Simulation summary

We ran r²SCAN on Mg$_{4}$PdTl (I422, No. 97) (remark: without LO-TO splitting) and found that its top zone-centre optical mode is 258 cm^-1.

We ran rVV10 on NbBSe (R$\bar{3}$m, No. 166) (uniaxially strained by +1.5% along [1$\bar{1}$00]) (remark: without LO-TO splitting) and found that its top zone-centre optical mode is 633 cm^-1.

When B$_{3}$PAsSb (P3m1, No. 156) (at 4 gigapascals) is calculated with r²SCAN (remark: without LO-TO splitting), the top zone-centre optical mode is 807 cm^-1.

We ran HSE on ScAuAg (I4mm, No. 107) (uniaxially strained by -2% along [110]) (remark: without LO-TO splitting) and found that its top zone-centre optical mode is 219 cm^-1.

We ran optB88-vdW on ordered Cd$_{0.5}$Zn$_{0.5}$GeBi$_{2}$ (I$\bar{4}$, No. 82) (-4.5% equibiaxial strain in (001)) (remark: without LO-TO splitting) and found that its top zone-centre optical mode is 176 cm^-1.

When Bi$_{7}$Ta$_{3}$O$_{18}$ (P1, No. 1) is calculated with r²SCAN (remark: without LO-TO splitting), the top zone-centre optical mode is 910 cm^-1.

We ran r²SCAN on Nb5Cr (Cmmm) (-3.6% biaxial strain in the (010) plane) (remark: without LO-TO splitting) and found that its top zone-centre optical mode is 254 cm^-1.

We ran r²SCAN on Sr$_{3}$TiGe$_{2}$O$_{9}$ (P$\bar{3}$m1, No. 164) (remark: without LO-TO splitting) and found that its top zone-centre optical mode is 823 cm^-1.

We ran SevenNet-l3i5 (machine-learned potential) on Zr$_{3}$Ni$_{2}$Cu (Cmmm, No. 65) (remark: without LO-TO splitting) and found that its top zone-centre optical mode is 195 cm^-1.

We ran r²SCAN on ordered Sr$_{0.5}$Ca$_{0.5}$GeN$_{2}$ (I$\bar{4}$, No. 82) (remark: without LO-TO splitting) and found that its top zone-centre optical mode is 781 cm^-1.

When Mg$_{2}$Co$_{3}$Ga (R$\bar{3}$m, No. 166) (+2% equibiaxial strain in (0001)) is calculated with SevenNet-l3i5 (machine-learned potential) (remark: without LO-TO splitting), the top zone-centre optical mode is 309 cm^-1.

When TiOsTe (F$\bar{4}$3m, No. 216) is calculated with r²SCAN (remark: without LO-TO splitting), the top zone-centre optical mode is 234 cm^-1.

When KI (Fm-3m) is calculated with revPBE (remark: without LO-TO splitting), the top zone-centre optical mode is 72 cm^-1. Measurements on KI (Fm-3m) find a highest zone-centre phonon of 101 cm⁻¹ (film, far-infrared transmission).

When MgCoSn$_{2}$ (Cmcm, No. 63) is calculated with PET-OMat-S (machine-learned potential) (remark: without LO-TO splitting), the top zone-centre optical mode is 204 cm^-1.

When Rb2LiBi (Cmcm) (-1% biaxial strain in the (001) plane) is calculated with HSE (remark: without LO-TO splitting), the top zone-centre optical mode is 414 cm^-1.

We ran PBEsol0 on ThOsH6 (R-3m) (at 4 GPa) (remark: without LO-TO splitting) and found that its top zone-centre optical mode is 2159 cm^-1.

When WSe$_{3}$ (tungsten triselenide) (Im$\bar{3}$, No. 204) (-2% equibiaxial strain in (001)) is calculated with GFN1-xTB (tight binding) (remark: without LO-TO splitting), the top zone-centre optical mode is 310 cm^-1.

When LaCuSnS$_{3}$ (P2$_{1}$/m, No. 11) is calculated with HSE (remark: doubtful: this method may have relaxed the cell to another structure than the given one; without LO-TO splitting), the top zone-centre optical mode is 293 cm^-1.

When TiCr5 (C2/m) is calculated with MACE-MPA-0 (machine-learned potential) (remark: without LO-TO splitting), the top zone-centre optical mode is 290 cm^-1.

When Cu3AgCl4 (I-42m) (-1.6% biaxial strain in the (001) plane) is calculated with DFT-LDA (remark: without LO-TO splitting), the top zone-centre optical mode is 268 cm^-1.

We ran r²SCAN+rVV10 on Cs5Nb2S4Cl9 (Immm) (remark: without LO-TO splitting) and found that its top zone-centre optical mode is 600 cm^-1.

We ran PBEsol+D3(BJ) on AlGaSe5 (I-4) (remark: without LO-TO splitting) and found that its top zone-centre optical mode is 377 cm^-1.

When BaCu2As2 (P4/nmm) (+1.2% shear strain between [001] and [100]) is calculated with PET-OMAD-S (machine-learned potential) (remark: without LO-TO splitting), the top zone-centre optical mode is 190 cm^-1.

When Sn5Ge10Si (P3m1) is calculated with MACE-MPA-0 (machine-learned potential) (remark: without LO-TO splitting), the top zone-centre optical mode is 329 cm^-1.